First-principles data

formula	symmetry	lab value	method	result
rock-salt LuN	-	density 11.59 g/cm³ (cubic, theoretical)	DFT (PBE)	density 11.62 g/cm³; energy above competing phases -1335 meV/atom; cohesive energy 6.48 eV/atom; states at Fermi level 0.02 per eV per atom
Dy2S3	R-3c	Dy2S3 (monoclinic, P21/m): density 6.08 g/cm³ (298 K)	r2SCAN+rVV10	density 5.60 g/cm³; energy above competing phases 37 meV/atom
LuMn2Si2C	P4/mmm	-	r2SCAN meta-GGA	density 7.36 g/cm³; energy above competing phases 93 meV/atom; cohesive energy 5.04 eV/atom; states at Fermi level 0.33 per eV per atom
LaCuSb2	P4/nmm	a = 4.367, c = 10.373 Å (295 K, powder XRD with Si standard)	DFT (PBEsol)	density 7.711 g/cm³; mean distance to the nearest neighbour 2.899 Å; lattice constant a 4.346 Å; lattice constant c 10.17 Å; mean distance from the Cu site to its 8 nearest neighbours 2.859 Å
ScNiAs2	P-3m1	-	r2SCAN meta-GGA	density 6.16 g/cm³; energy above competing phases 156 meV/atom; cohesive energy 4.39 eV/atom; states at Fermi level 0.62 per eV per atom
SrSn3S4	R3m	-	r2SCAN+rVV10	density 4.48 g/cm³; cohesive energy 4.06 eV/atom
Mn2FeAuTe4	P222_1	-	r2SCAN meta-GGA	density 6.04 g/cm³; cohesive energy 3.25 eV/atom
NbSiAs	P4/nmm	-	rev-vdW-DF2	density 6.68 g/cm³; energy above competing phases -63 meV/atom; states at Fermi level 0.20 per eV per atom
RbPb2Nb3O10	Pc	-	r2SCAN meta-GGA	density 6.51 g/cm³; energy above competing phases 3 meV/atom; cohesive energy 5.87 eV/atom
Ba2PdTe2	Ibam	-	DFT (PBE)	density 5.88 g/cm³; cohesive energy 3.82 eV/atom
La3ScSb2As3	P63/mcm	-	r2SCAN meta-GGA	density 6.49 g/cm³; energy above competing phases 90 meV/atom; cohesive energy 4.71 eV/atom; states at Fermi level 0.29 per eV per atom
ScTiN2	R-3m	-	r2SCAN meta-GGA	density 4.85 g/cm³; energy above competing phases -1 meV/atom; states at Fermi level 0.33 per eV per atom